First-principles data

Lu2NS (P6_3/mmc, hexagonal) | r²SCAN | field gradient Vzz (Lu): -0.44 ×10²¹ V/m² | field gradient's asymmetry (Lu): 0.00 | quadrupole coupling size (Lu): 37.3 MHz | highest NQR line (Lu): 7.99 MHz | field gradient Vzz (N): 0.13 ×10²¹ V/m² | field gradient's asymmetry (N): 0.00
GeSn9 (R3m, rhombohedral), +3% biaxial strain in the (0001) plane | optB88-vdW | density of states within about 0.2 eV of the Fermi level: 0.126 states/eV per atom
R-3 ZnPtF6 (01-12) grown on P4_12_12 SiO2 (101) | r2SCAN+rVV10 | shortest distance across: 1.58 Å
2H-WSe2, at 1.5 GPa | r2SCAN+rVV10 | volume: 20.1 Å³ per atom [measured: WSe2 (P63/mmc) at ambient pressure: volume = 20.26 Å³/atom (diffraction)]
Rh2AgGa3 (P4/mmm) | SevenNet-l3i5 (machine-learned potential) (remark: doubtful: it relaxed to a cell whose proportions differ from the given one's by over 8%) | lowest optical phonon at the zone centre (negative if imaginary): 22.53 cm⁻¹
Mg3Nb2O8 (C2/m, monoclinic) | r²SCAN | hole mass (at 29° from the normal to the bc plane): 1.7 m_e | hole mass (along b): 4.7 m_e | hole mass (at 29° from c): 8.0 m_e
Ag2In2Se3S (C2) | HSE06 + spin-orbit coupling | undoped conductivity over relaxation time (600 K): 4.4e-05 ×10¹⁸ per Ω m s | undoped conductivity over relaxation time (900 K): 0.0038 ×10¹⁸ per Ω m s
BiInSn2Te4 (I-4m2) | r2SCAN+rVV10 | unscreened plasma energy of free electrons: 2.55 eV | least unscreened plasma energy over polarisations: 2.20 eV | lowest plasmon: 14.58 eV | plasmonic quality −ε1/ε2 at 633 nm: 0.38 | sunlight absorbed by an opaque piece: 31 % | daylight through a 10 nm film: 14 %
CdZn3SeTe3 (Amm2, orthorhombic) | HSE06 | calculated band gap: 1.18 eV
RbK2VSe4 (I-42m, tetragonal) | r2SCAN+rVV10 shifted to the HSE06 gap | refractive index at 589 nm (across c): 2.86 | refractive index at 589 nm (along c): 2.81
Co8Cu (I4/mmm, tetragonal) | r²SCAN | elongation of the equilibrium shape: 1.03 | flatness of the equilibrium shape: 1 | share of the equilibrium shape on its main form of face: 47 % | mean surface energy of the equilibrium shape: 2.36 J/m² | formation energy of a 5 nm particle: 0.256 eV per atom | sphericity of the equilibrium shape: 0.95
MnWF6 (R-3, rhombohedral) | PET-OMat-S (machine-learned potential) (remark: without LO-TO splitting) | highest zone-center phonon frequency: 585 cm⁻¹
TiV2S3Se3 (P3m1, trigonal) | vdW-DF-cx | density of states within about 0.2 eV of the Fermi level: 0.456 states/eV per atom | spin polarisation near the Fermi level: 12.47 % | largest spin moment on one atom: 0.873 μB
RhBi2 (Pnnm, orthorhombic) | r2SCAN+rVV10 | absorption of a small sphere in water (400 to 700 nm): 8.4 μm²/μm³ | absorption of a small sphere in water (700 to 1350 nm): 4.4 μm²/μm³
Cs2OsBr2Cl4 (I4/mmm, tetragonal) | r2SCAN+rVV10 | energy above hull: 1 meV/atom | cohesive energy: 3.46 eV/atom | density: 4.61 g/cm³ | formation energy with spin-orbit coupling: -1.425 eV/atom
SnP15 (P-1, triclinic) | r2SCAN+rVV10 | elastic constant (C45): -1.2 GPa | elastic constant (C46): -3.6 GPa | elastic constant (C56): -2.6 GPa
rock-salt CaO (Fm-3m), -2% biaxial strain in the (110) plane | HSE06 | calculated smallest direct gap: 5.571 eV [measured: unstrained CaO (NaCl type, Fm-3m): smallest direct gap = 6.88 eV (single crystal, 2 K, direct gap at X point)]
Y4C7 (P2_1/c, monoclinic), free carriers (electrons) | r2SCAN + spin-orbit coupling (remark: The undoped crystal's own electrons and holes change the coefficient by 10 μV/K or more up to 10¹⁹ per cm³ at 300 K, up to 10¹⁹ at 600 K and up to 10²⁰ at 900 K, and the second set's often at heavier doping and lower temperature too. Those values hang on the gap, and on giving electrons and holes the same relaxation time. r2SCAN usually makes a gap too narrow. HSE06 gives these bands a gap of 0.33 eV) | Seebeck coefficient at 900 K (doping 1e+18 per cm³): -48 μV/K | Seebeck coefficient at 900 K (doping 1e+19 per cm³): -65 μV/K | Seebeck coefficient at 900 K (doping 1e+20 per cm³): -128 μV/K
AgCuS (Cmcm, orthorhombic) | HSE06 | calculated smallest direct gap: 1.088 eV [measured: AgCuS (room-temperature orthorhombic (beta), Cmc21): band gap = 0.9 eV (optical diffuse reflectance)]
Mg5CdS6 (C2/m), interstitial H | r2SCAN with HSE06 band edges (remark: further charges may be stable) | transition level above valence band (+1/-1): 2.58 eV | transition level below conduction band (+1/-1): 0.48 eV
Fe5Pt3 (Cmmm) | r²SCAN | calculated band gap: 0.00 eV
cubic EuTiO3 | HSE06+D3 | bulk modulus: 208 GPa [measured: bulk modulus = 180.9 GPa (cubic perovskite, powder, 300 K, high-pressure x-ray diffraction)]
B2 PtAl | PET-OMAD-S (machine-learned potential) (remark: doubtful: this method may have relaxed the cell to another structure than the given one) | lowest optical phonon at the zone centre (negative if imaginary): 206.6 cm⁻¹
Tl2HfBr4Cl2 (C2/m, monoclinic) | r2SCAN+rVV10 | field gradient Vzz (Tl): -3.45 ×10²¹ V/m² | field gradient's asymmetry (Tl): 0.44 | field gradient Vzz (Hf): -14.2 ×10²¹ V/m² | field gradient's asymmetry (Hf): 0.13 | quadrupole coupling size (Hf): 1156 MHz | highest NQR line (Hf): 247 MHz